Reported measurements

Q: What cell volume V has been measured for La2WO6 (Pmn21, Z = 6, 298 K, diffraction)?
A: 812.2 Å³.

Task: give the experimental result for Cs2LiVO4 (Cmc21, Z = 4, diffraction).
Answer: cell volume V 608.7 Å³